{"formula": "Cd2RuH6", "sg": "R-3", "xc": "r2SCAN+rVV10", "orientation-averaged dn/dp [10⁻³ per GPa]": 3.26, "largest stress-optical coefficient [per TPa]": 16.2, "maximum acousto-optic figure of merit M_2 for longitudinal waves [10⁻¹⁵ s³/kg]": 2.66, "largest Brillouin scattering figure of merit n⁷p²/ρv [10⁻⁹ m² s/kg]": 109.7}
{"formula": "ZrTiS4", "sg": "P3m1", "case": "point defect V_Ti^{×}, 24-atom cell", "xc": "DFT-LDA", "remark": "doubtful", "total spin moment per cell [Bohr magnetons]": 0.297, "maximum atom-resolved spin moment [Bohr magnetons]": 0.035}
{"formula": "Sn3Ni3Zr2Hf", "sg": "Imm2", "xc": "SevenNet-0 (machine-learned potential)", "ΔH_f [eV atom⁻¹]": -0.65}
{"formula": "cubic Rb2GeF6", "xc": "PET-MAD-S 1.6 (machine-learned potential)", "volume per atom [A^3/atom]": 17.1, "expt.": "Rb2GeF6 (P63mc): volume 16.35 Å³/atom (diffraction)"}
{"formula": "Ba2LaAsO6", "sg": "Fm-3m", "xc": "HSE06 hybrid DFT", "computed smallest direct band-gap energy E_g,dir [eV]": 5.70}
{"formula": "Al2BP3", "sg": "I-4m2", "case": "-0.5% uniaxial strain along [100]", "xc": "optB86b-vdW", "direction-averaged hole mass m_h (harmonic mean) [m0]": 0.343}
{"formula": "Zr3HfSe8", "sg": "P-3m1", "case": "free-standing 2D crystal, 2 layers", "xc": "MACE-MPA-0+D3(BJ) (machine-learned potential)", "cleavage energy E_cl [J/m²]": 0.44}
{"formula": "ZnMgSe2", "sg": "R-3m", "case": "+2% biaxial strain in the (0001) plane", "xc": "DFT (PBEsol)", "E_strain [meV per atom]": 6.461, "average in-plane stress (tensile positive) [GPa]": 2.789}